Simulation summary

Q: What does r2SCAN, quasi-harmonic to first order, at constant pressure, with the electrons' part, if any give for LiTaMoO6 (P-42_1m, no. 113)?
A: The heat capacity at constant pressure at 300 K by r2SCAN is 167.4 J/(mol K).

Task: estimate the PBEsol result for CdZnS2 (P3m1, no. 156).
Answer: lowest optical phonon at the zone centre (negative if imaginary) 51.36 cm⁻¹, mean linear thermal expansion coefficient at 300 K 5.198 10⁻⁶/K, thermal expansion coefficient across the c axis at 300 K 6.370 10⁻⁶/K, thermal expansion coefficient along the c axis at 300 K 2.852 10⁻⁶/K, mean Grüneisen parameter at 300 K 0.602 and heat capacity at constant pressure at 300 K 91.80 J/(mol K)

Task: estimate the PBEsol, harmonic result for Lu2GeTe4 (Fd-3m, no. 227).
Answer: ratio of the lowest phonon gap's upper edge to its lower (1 if there is no gap) by PBEsol 1, zero-point energy by PBEsol 18.2 meV per atom and vibrational entropy at 298 K by PBEsol 333.2 J/(mol K)

Q: What does a learned potential, harmonic, on a structure that the potential relaxed and DFT didn't give for Cs2RbI3 (C2/m)?
A: The ratio of the lowest phonon gap's upper edge to its lower (1 if there is no gap) by a learned potential is 1, the zero-point energy by a learned potential is 10.3 meV per atom and the vibrational entropy at 298 K by a learned potential is 359.4 J/(mol K).

Task: estimate the PBEsol, harmonic result for LaPtSi3 (I4mm).
Answer: ratio of the lowest phonon gap's upper edge to its lower (1 if there is no gap) by PBEsol 1.05, zero-point energy by PBEsol 39.4 meV per atom and vibrational entropy at 298 K by PBEsol 148.0 J/(mol K)

Q: What does a learned potential, quasi-harmonic to first order, at constant pressure, on a structure that the potential relaxed and DFT didn't give for Lu3Nb2C5 (R-3m, no. 166)?
A: The heat capacity at constant pressure at 300 K by a learned potential is 199 J/(mol K).

Q: What does PET-OMAD-S (machine-learned potential) give for rock-salt ScBi (Fm-3m)?
A: The mean linear thermal expansion coefficient at 300 K is 14.32 10⁻⁶/K, the mean Grüneisen parameter at 300 K is 1.661, the heat capacity at constant pressure at 300 K is 49.00 J/(mol K) and the entropy at 298.15 K is 80.44 J/(mol K).

When RbF (Fm-3m) is measured, the linear thermal expansion coefficient is 27 10⁻⁶/K (rock-salt), the Grüneisen parameter is 1.4 (NaCl structure, from thermal data), the heat capacity is 50.5 J/(mol K) (298 K) and the standard entropy is 73.7 J/(mol K) (298 K).
Q: What does PBE give for B1 RbF?
A: The mean linear thermal expansion coefficient at 300 K is 37.64 10⁻⁶/K, the mean Grüneisen parameter at 300 K is 1.684, the heat capacity at constant pressure at 300 K is 51.04 J/(mol K) and the entropy at 298.15 K is 83.10 J/(mol K).

Q: What does r2SCAN+rVV10, harmonic, at constant volume give for Hg2MoSe2 (R3m, no. 160)?
A: The harmonic heat capacity at 298 K by r2SCAN is 118.0 J/(mol K).

Task: estimate the PBEsol, quasi-harmonic to first order, at constant pressure, with the electrons' part, if any result for Y2Cu (Pnma, no. 62).
Answer: heat capacity at constant pressure at 300 K by PBEsol 75.3 J/(mol K)

Experimentally, SrCl2 (Fm-3m) has a linear thermal expansion coefficient of 24.2 10⁻⁶/K (300 K, cast, smoothed values, fused quartz push-rod dilatometry), a heat capacity of 79.53 J/(mol K) (286 to 371 K) and a standard entropy of 114.8 J/(mol K) (cubic, 298 K).
Q: What does LDA give for fluorite-type SrCl2 (Fm-3m)?
A: The mean linear thermal expansion coefficient at 300 K is 19.55 10⁻⁶/K, the mean Grüneisen parameter at 300 K is 1.716, the heat capacity at constant pressure at 300 K is 73.77 J/(mol K) and the entropy at 298.15 K is 108.96 J/(mol K).

As measured, RuSe2 (Pa-3) at ambient pressure has a linear thermal expansion coefficient of 8.87 10⁻⁶/K (powder, 298 K, X-ray diffraction), a heat capacity of 69.87 J/(mol K) (298 K) and a standard entropy of 80.07 J/(mol K) (298.15 K, adiabatic calorimetry from 5 K).
Q: What does PET-OMAD-S (machine-learned potential) give for RuSe2 (Pa-3) (at 1.5 GPa)?
A: The lowest optical phonon at the zone centre (negative if imaginary) is 132.9 cm⁻¹, the mean linear thermal expansion coefficient at 300 K is 7.869 10⁻⁶/K, the mean Grüneisen parameter at 300 K is 1.623, the heat capacity at constant pressure at 300 K is 69.30 J/(mol K) and the entropy at 298.15 K is 80.70 J/(mol K).

Task: estimate the r2SCAN, harmonic result for LaNiO3 (R-3c, no. 167).
Answer: ratio of the lowest phonon gap's upper edge to its lower (1 if there is no gap) by r2SCAN 1, zero-point energy by r2SCAN 55.6 meV per atom and vibrational entropy at 298 K by r2SCAN 109.0 J/(mol K)

Q: What does PBEsol give for WVSi4 (P4/mmm, no. 123)?
A: The entropy at 298.15 K is 121.62 J/(mol K).

Q: What does PET-OMAD-S (machine-learned potential) give for gamma-TiCu (P4/nmm, no. 129)?
A: The lowest optical phonon at the zone centre (negative if imaginary) is 176.2 cm⁻¹, the mean linear thermal expansion coefficient at 300 K is 11.12 10⁻⁶/K, the mean Grüneisen parameter at 300 K is 1.597, the heat capacity at constant pressure at 300 K is 46.94 J/(mol K) and the entropy at 298.15 K is 59.38 J/(mol K).

Q: What does r2SCAN+rVV10, quasi-harmonic to first order, at constant pressure, with the electrons' part, if any give for K3Zn2F7 (I4/mmm)?
A: The heat capacity at constant pressure at 300 K by r2SCAN is 276 J/(mol K).

Q: What does PET-OMAD-S (machine-learned potential) give for MoRu2Al (Fm-3m, no. 225)?
A: The lowest optical phonon at the zone centre (negative if imaginary) is 187.4 cm⁻¹, the mean linear thermal expansion coefficient at 300 K is 7.843 10⁻⁶/K, the mean Grüneisen parameter at 300 K is 2.158, the heat capacity at constant pressure at 300 K is 93.04 J/(mol K) and the entropy at 298.15 K is 115.24 J/(mol K).

Q: What does PBEsol give for LaRh2Si2 (I4/mmm)?
A: The lowest optical phonon at the zone centre (negative if imaginary) is 125.4 cm⁻¹, the mean linear thermal expansion coefficient at 300 K is 8.248 10⁻⁶/K, the mean Grüneisen parameter at 300 K is 1.583, the heat capacity at constant pressure at 300 K is 115.65 J/(mol K) and the entropy at 298.15 K is 142.75 J/(mol K).

In experiments on Hf (P63/mmc), the linear thermal expansion coefficient is 6.01 10⁻⁶/K (273 to 373 K), the Grüneisen parameter is 1, the heat capacity is 25.5 J/(mol K) (298.15 K) and the standard entropy is 43.6 J/(mol K) (298.15 K, evaluated compilation).
Q: What does PET-OMAD-S (machine-learned potential) give for Hf (Fm-3m, no. 225)?
A: The mean linear thermal expansion coefficient at 300 K is 2.336 10⁻⁶/K, the mean Grüneisen parameter at 300 K is 0.408, the heat capacity at constant pressure at 300 K is 24.67 J/(mol K) and the entropy at 298.15 K is 51.16 J/(mol K).

Q: What does PET-OMAD-S (machine-learned potential) give for RuSiO4 (I4_1md, no. 109)?
A: The mean linear thermal expansion coefficient at 300 K is 4.240 10⁻⁶/K, the mean Grüneisen parameter at 300 K is 1.159, the heat capacity at constant pressure at 300 K is 98.82 J/(mol K) and the entropy at 298.15 K is 71.04 J/(mol K).

Task: estimate the r2SCAN, harmonic, at constant volume result for LiBC (P6_3/mmc, no. 194).
Answer: harmonic heat capacity at 298 K by r2SCAN 39.0 J/(mol K)

Q: What does a learned potential, harmonic, on a structure that the potential relaxed and DFT didn't give for LiPd2H2 (I4/mmm, no. 139) (element: Pd)?
A: The ratio of the lowest phonon gap's upper edge to its lower (1 if there is no gap) by a learned potential is 1.33, the zero-point energy by a learned potential is 73.2 meV per atom, the vibrational entropy at 298 K by a learned potential is 106.5 J/(mol K), the mean frequency of Pd's vibrations by a learned potential is 129 cm⁻¹ and the root-mean-square displacement of Pd along one axis at 298 K by a learned potential is 0.092 Å.

Q: What does PBEsol, harmonic, at constant volume give for GeP3 (R-3m, no. 166)?
A: The harmonic heat capacity at 298 K by PBEsol is 88.0 J/(mol K).

Q: What does PBEsol give for Sc2AsP (P4/mmm, no. 123)?
A: The mean linear thermal expansion coefficient at 300 K is 9.948 10⁻⁶/K, the mean Grüneisen parameter at 300 K is 1.480, the heat capacity at constant pressure at 300 K is 91.56 J/(mol K) and the entropy at 298.15 K is 104.28 J/(mol K).

Task: estimate the a learned potential, quasi-harmonic to first order, at constant pressure, on a structure that the potential relaxed and DFT didn't result for Pd2Ga (Pnma, no. 62).
Answer: heat capacity at constant pressure at 300 K by a learned potential 73.2 J/(mol K)

Q: What does PBEsol, quasi-harmonic to first order, at constant pressure, with the electrons' part, if any give for BaPt2Cd4 (P4_2/mnm, no. 136)?
A: The heat capacity at constant pressure at 300 K by PBEsol is 176.4 J/(mol K).

Q: What does PBEsol, harmonic, at constant volume give for Li9Y (R-3m, no. 166) (element: Y)?
A: The harmonic heat capacity at 298 K by PBEsol is 229 J/(mol K).

Measurements on BaH2 (Pnma) find a heat capacity of 46 J/(mol K) (298 K) and a standard entropy of 63 J/(mol K) (298 K).
Q: What does LDA give for BaH2 (Fm-3m, no. 225)?
A: The lowest optical phonon at the zone centre (negative if imaginary) is 566.9 cm⁻¹, the mean linear thermal expansion coefficient at 300 K is 8.464 10⁻⁶/K, the mean Grüneisen parameter at 300 K is 0.663, the heat capacity at constant pressure at 300 K is 45.30 J/(mol K) and the entropy at 298.15 K is 57.96 J/(mol K).

Q: What does PBEsol give for GaB3P4 (P-43m, no. 215)?
A: The mean linear thermal expansion coefficient at 300 K is 3.711 10⁻⁶/K, the mean Grüneisen parameter at 300 K is 0.731, the heat capacity at constant pressure at 300 K is 138.32 J/(mol K) and the entropy at 298.15 K is 113.52 J/(mol K).

Q: What does a learned potential, harmonic, at constant volume, on a structure that the potential relaxed and DFT didn't give for Rb3Mg2PbBi3 (Pmmn)?
A: The harmonic heat capacity at 298 K by a learned potential is 219.6 J/(mol K).

Task: estimate the r2SCAN, harmonic result for Ra2SrMoO6 (I4/m).
Answer: ratio of the lowest phonon gap's upper edge to its lower (1 if there is no gap) by r2SCAN 1.33, zero-point energy by r2SCAN 49.9 meV per atom and vibrational entropy at 298 K by r2SCAN 289 J/(mol K)

Task: estimate the PBEsol, quasi-harmonic to first order, at constant pressure, with the electrons' part, if any result for Be2TcN3 (P6_3/mmc, no. 194).
Answer: heat capacity at constant pressure at 300 K by PBEsol 85.2 J/(mol K)